{"formula": "BaW2P2", "sg": "I4/mmm", "xc": "DFT-r2SCAN", "atomic volume [Å3/atom]": 21}
{"formula": "Pt8Li", "sg": "I4/mmm", "xc": "DFT-HSE06", "atomic volume [Å3/atom]": 15}
{"formula": "Y3ScO6", "sg": "R3", "case": "-1.6% uniaxial strain along [0001]", "xc": "DFT-r2SCAN", "atomic volume [Å3/atom]": 14}
{"formula": "cubic CsSnBr3", "xc": "r2SCAN+rVV10", "atomic volume [Å3/atom]": 38}
{"formula": "Co4Ni2Pt3", "sg": "C2/m", "xc": "DFT-HSE06", "atomic volume [Å3/atom]": 13}
{"formula": "HfHgSe2", "sg": "P3m1", "xc": "DFT-r2SCAN", "atomic volume [Å3/atom]": 30}
{"formula": "RbLiTeBr6", "sg": "P312", "xc": "PET-MAD-S 1.6 (machine-learned potential)", "atomic volume [Å3/atom]": 37}
{"formula": "Rb2Sn2S5", "sg": "C2/c", "xc": "r2SCAN+rVV10", "atomic volume [Å3/atom]": 28}
{"formula": "PH3", "sg": "Ama2", "xc": "DFT (LDA)", "remark": "doubtful: it relaxed to a cell whose proportions differ from the given one's by over 8%", "atomic volume [Å3/atom]": 11}
{"formula": "NbMnFeSi", "sg": "F-43m", "xc": "DFT-r2SCAN", "atomic volume [Å3/atom]": 12}
{"formula": "Cs2ReCl6", "sg": "Fm-3m", "xc": "MACE-MPA-0 (machine-learned potential)", "atomic volume [Å3/atom]": 34, "experiment": "volume = 29.96 Å³/atom (diffraction)"}
{"formula": "La2CuGaAl6", "sg": "P4mm", "xc": "DFT-HSE06", "atomic volume [Å3/atom]": 20}
{"formula": "KZnAs", "sg": "P63/mmc", "xc": "r2SCAN+rVV10", "atomic volume [Å3/atom]": 26, "experiment": "volume = 26.43 Å³/atom (diffraction)"}
{"formula": "OsPt2Sb2As2Te2", "sg": "P21", "xc": "r2SCAN+rVV10", "atomic volume [Å3/atom]": 21}
{"formula": "C12H16N2", "sg": "P21/c", "xc": "r2SCAN+rVV10", "atomic volume [Å3/atom]": 9}
{"formula": "Hf4ZnSnC2", "sg": "P-6m2", "xc": "DFT-r2SCAN", "atomic volume [Å3/atom]": 17}
{"formula": "Cs3K2AgSb2", "sg": "R-3m", "case": "-3.6% biaxial strain in the (10-10) plane", "xc": "DFT-HSE06", "atomic volume [Å3/atom]": 40}
{"formula": "Ho3Ni2Sn3", "sg": "Cmcm", "xc": "DFT-r2SCAN", "atomic volume [Å3/atom]": 22}
{"formula": "SbBSeS3", "sg": "Cmcm", "xc": "r2SCAN+rVV10", "atomic volume [Å3/atom]": 21}
{"formula": "Zn3SnS4", "sg": "I-42m", "xc": "DFT-r2SCAN", "atomic volume [Å3/atom]": 23}
{"formula": "Fe3Cr12S20", "sg": "P-1", "xc": "DFT-r2SCAN", "atomic volume [Å3/atom]": 17}
{"formula": "Ba2Au7Zn12", "sg": "P-6", "xc": "DFT-r2SCAN", "atomic volume [Å3/atom]": 19}
{"formula": "CaGe3Te4", "sg": "R3m", "xc": "r2SCAN+rVV10", "atomic volume [Å3/atom]": 29}
{"formula": "RbNaZn2P2", "sg": "P-3m1", "xc": "r2SCANh", "atomic volume [Å3/atom]": 23}
{"formula": "Hf2ZrGeS8", "sg": "Cmmm", "xc": "DFT-r2SCAN", "atomic volume [Å3/atom]": 22}
{"formula": "FeAu8", "sg": "I4/mmm", "xc": "DFT-r2SCAN", "atomic volume [Å3/atom]": 17}
{"formula": "Zn2SnSiAs4", "sg": "I-42m", "xc": "r2SCAN+rVV10", "atomic volume [Å3/atom]": 23}
{"formula": "AgScGeS3", "sg": "Pnma", "xc": "DFT-r2SCAN", "atomic volume [Å3/atom]": 21}
{"formula": "Ti2Cr", "sg": "Cmcm", "case": "-1.5% biaxial strain in the (001) plane", "xc": "DFT-HSE06", "atomic volume [Å3/atom]": 15}
{"formula": "TiPdNiGa", "sg": "F-43m", "xc": "AM05", "atomic volume [Å3/atom]": 14}
{"formula": "Au3Ti8N6", "sg": "P63/mmc", "xc": "DFT-r2SCAN", "atomic volume [Å3/atom]": 12}
{"formula": "K4TlI5", "sg": "I4/mmm", "xc": "r2SCAN+rVV10", "atomic volume [Å3/atom]": 43}